First-principles data

DFT-r2SCAN gives Y$_{6}$Ge$_{3}$Se$_{2}$S in C2/m a maximum ρλ over the transport axes of 79.3 ×10⁻¹⁶ Ω m².
DFT-r2SCAN predicts that Al$_{2}$GaLi$_{3}$O$_{6}$ in C2/m has a principal component of the electric field gradient at the gallium site of 2.21 ×10²¹ V/m², an electric field gradient asymmetry η at the gallium nucleus of 0.10, a modulus of the gallium nuclear quadrupole coupling e²Qq/h of 9.13 MHz, a maximum gallium nuclear quadrupole resonance (NQR) frequency of 4.57 MHz, a principal component of the electric field gradient at the aluminum site of 0.50 ×10²¹ V/m² and an electric field gradient asymmetry η at the aluminum nucleus of 0.07.
r2SCAN with HSE06 band edges predicts that a nitrogen-on-germanium antisite in Ge$_{2}$ON$_{2}$ in Cmc2$_{1}$ (μ$_{i}$ fixed by the host's decomposition phases) has a formation energy ΔE$_{f}$ with the Fermi level at the center of the bandgap of 7.94 eV.
DFT-r2SCAN gives SnGaYLa in Amm2 a shear elastic modulus of 41.4 GPa, a tensile modulus of 102 GPa, a lateral contraction ratio ν of 0.23, a theoretical density of 6.16 g/cm3, a hydrostatic bulk modulus of 64.0 GPa and a universal anisotropic index of 0.46.
r2SCAN+rVV10 gives a monoclinic CuAl(11$\bar{2}$)/bcc Mo(110) stack an ideal work of separation of 3.97 J/m², a shortest distance across the interface of 2.44 angstrom and a contact potential difference Φ(CuAl) − Φ(Mo) of -0.354 eV.
DFT-r2SCAN predicts that IrCaGe$_{2}$ in Immm has a theoretical bandgap of 0.0 eV.
r2SCAN+rVV10 predicts that MnPt2AsF3 in Imma, No. 74 has a theoretical density of 8.95 g/cm3, an energy above the convex hull of competing phases of 96 meV atom⁻¹, an atomization energy per atom of 4.74 eV atom⁻¹ and an electronic density of states at the Fermi level N(E$_{F}$) of 0.35 per eV per atom.
DFT-r2SCAN gives CsGd(CO3)2 in P-1 a number of electrons in occupied 2p states per C atom of 1.4, a VBM-referenced center of mass of the occupied C 2p partial DOS of -5.70 eV, a number of electrons in occupied 2p states per O atom of 4.7 and a VBM-referenced center of mass of the occupied O 2p partial DOS of -2.83 eV.
r2SCAN+rVV10 gives ilmenite-type MnZnO$_{3}$ (remark: the magnetic order is undecided) a largest site-resolved magnetic moment of 2.51 Bohr magnetons, a saturation magnetisation μ_0M_s of 0.73 T and a ferromagnetic stabilization energy relative to the lowest competing magnetic order of 0.0 meV per magnetic atom.
As measured, unstrained Li3PO4 (Pmn21) has a volume of 9.72 Å³/atom (diffraction). PET-OMat-S (machine-learned potential) predicts that β-lithium phosphate in Pmn2$_{1}$ ([100] axis strained uniaxially by -1%) has an average volume per atom of 10 Å^3/atom.
DFT-r2SCAN gives Ni$_{3}$Sc$_{2}$Si in R$\bar{3}$m a principal component of the electric field gradient at the scandium site of -0.21 ×10²¹ V/m², an electric field gradient asymmetry η at the scandium nucleus of 0.00, a modulus of the scandium nuclear quadrupole coupling e²Qq/h of 1.14 MHz, a maximum scandium nuclear quadrupole resonance (NQR) frequency of 0.245 MHz, a principal component of the electric field gradient at the nickel site of -1.26 ×10²¹ V/m² and an electric field gradient asymmetry η at the nickel nucleus of 0.69.
DFT-r2SCAN gives V$_{2}$ThBaO$_{8}$ in P$\bar{3}$m1 a ΔE(VB1–VB2) of 0.02 eV.